First-principles data

| Crystal | Space group | System | Functional | Remark | Result | expt. |
|---|---|---|---|---|---|---|
| CaInPuBr6 | P-31c | - | r²SCAN+U | - | hull distance 9 meV per atom; density ρ 4.28 g/cc | - |
| SnP2Se3S3 | R3 | 300 K | r²SCAN+rVV10 | - | lattice thermal conductivity κL of an individual 100 nm crystallite along the a axis 2.5 W/m·K; single-grain lattice thermal conductivity κl (b axis, 100 nm grain) 2.5 W/m·K; phonon thermal conductivity in the c direction inside one 100 nm grain 0.72 W/m·K | - |
| magnesium iron oxide (Mg3FeO4) | P21/m | - | r²SCAN+U | - | vib. free energy (50 K) 69 meV per atom; vib. free energy (100 K) 68 meV per atom; vib. free energy (200 K) 63 meV per atom; vib. free energy (298 K) 50 meV per atom; vib. free energy (600 K) -24 meV per atom; vib. free energy (1000 K) -178 meV per atom | - |
| Na2SrNpF8 | I-4m2 | - | r²SCAN+U | - | hull distance 0.0 meV per atom; density ρ 5.04 g/cc | - |
| Y2Pt4AuGa3 intermetallic | P-4m2 | - | DFT (r2SCAN) | - | small-sphere absorption in water over the 400–700 nm range 23 μm²/μm³; small-sphere absorption in water over the 700–1350 nm range 5.0 μm²/μm³ | - |
| orthorhombic As2O5 | - | 300 K | DFT (r2SCAN) | - | a-axis phonon thermal conductivity κph 8.5 W/m·K; lattice thermal conductivity κl in the b direction 2.3 W/m·K; κ_lat (c axis) 3.1 W/m·K | - |
| lithium osmium nitride (Li6OsN4) | P42/nmc | - | DFT (r2SCAN) | - | formation energy from the elements -0.51 eV/atom | - |
| Pm-3m LiTl(100) on Fd-3m ScNi2(100), fit 3 | - | - | r²SCAN+rVV10 | - | work of separation (WoS) 2.34 J m⁻²; shortest nearest-neighbour distance across the interface 2.57 Å; work function difference (LiTl minus ScNi2) -0.492 eV | - |
| sodium holmium chloride (NaHoCl4) | P-1 | (111)-oriented surface | r²SCAN+rVV10 | 4f levels left out | VBM depth below vacuum 7.86 eV | - |
| ScMg3Rh3 | Cmmm | - | DFT (r2SCAN) | - | mean atoms-in-molecules (AIM) charge on Sc 1.50 e; mean atoms-in-molecules (AIM) charge on Mg 1.51 e; mean atoms-in-molecules (AIM) charge on Rh -2.01 e | - |
| Ni3PtO2(BO3)2 | C2/m | - | r²SCAN+U | without LO-TO splitting | highest optical phonon frequency at Γ 1396 cm⁻¹ | - |
| WCo2Pt intermetallic | I-4m2 | (100)-oriented surface, film 7.3 angstroms in thickness | DFT (PBEsol) | - | magnetization M 0.40 μB/atom | - |
| Sc3Pd2Al3Si | P-62m | (10-10) surface, 12.2 Å film | hybrid DFT (HSE06) | - | electron work function 3.49 eV | - |
| BiMoN3 | Ama2 | +2% uniaxial strain along [100], other dimensions held | DFT (PBEsol) | - | me* 0.37 m_0 | - |
| barium magnesium platinum oxide (Ba3MgPtO6) | R-3c | 600 K | DFT (r2SCAN) | - | κph 2.6 W/m·K; lattice thermal conductivity without isotope scattering 2.6 W/m·K; polycrystalline lattice thermal conductivity (100 nm grain size) 2.1 W/m·K; lattice heat diffusivity 1.0 mm²/s; ρc_v 2.56 MJ/(m³ K); heat-capacity-weighted anharmonic linewidth (% of frequency) 4.9 | - |
| 24R-SiC | - | - | Meep, on r²SCAN with the gap of HSE06 | - | metalens zone efficiency at 532 nm 65 % | - |
| C8H6N2O2Se4 | P-1 | (100) in-plane biaxial strain of +1.6% | rev-vdW-DF2 | - | hole effective mass (harmonic mean over directions) 0.495 m_0 | - |
| C6H14CuO8 | P21/c | - | r²SCAN+rVV10 | - | cell volume per atom 8.0 Å3/atom | volume = 8.71 Å³/atom (292 K, diffraction) |
| hafnium titanium silicide (HfTiSi4) | Amm2 | - | DFT (r2SCAN) | - | C44 118 GPa; C55 122 GPa; C66 136 GPa | - |
| cesium terbium cadmium selenide (CsTbCdSe3) | Cmcm | - | hybrid DFT (HSE06) | 4f levels left out | calculated E_gap 3.06 eV | band gap = 2.67 eV (single crystal, (010) face) |
| BaNb2V2O11 | R-3m | - | DFT (r2SCAN) | - | zz component of the Ba electric-field-gradient tensor in its principal axis system -15.9 ×10²¹ V/m²; barium electric field gradient (EFG) asymmetry parameter 0.00; size of the Ba NMR quadrupolar coupling CQ 90.9 MHz; frequency of the uppermost Ba NQR line 45.5 MHz; zz component of the Nb electric-field-gradient tensor in its principal axis system -1.37 ×10²¹ V/m²; niobium electric field gradient (EFG) asymmetry parameter 0.00 | - |
| copper indium aluminum selenide (Cu2InAlSe4) | I-42m | - | DFT (r2SCAN) | - | mean on-site force constant Φii of Cu 60 N/m; mean on-site force constant Φii of In 132 N/m; mean on-site force constant Φii of Al 160 N/m; mean on-site force constant Φii of Se 139 N/m | - |
| Sr4PBiS | I4mm | under 1 GPa pressure | DFT (PBEsol) | - | cell volume per atom 33.3 Å3/atom | - |
| Sr12Lu23SbO48 | Cm | - | hybrid DFT (HSE06) | - | calculated E_gap 3.25 eV | - |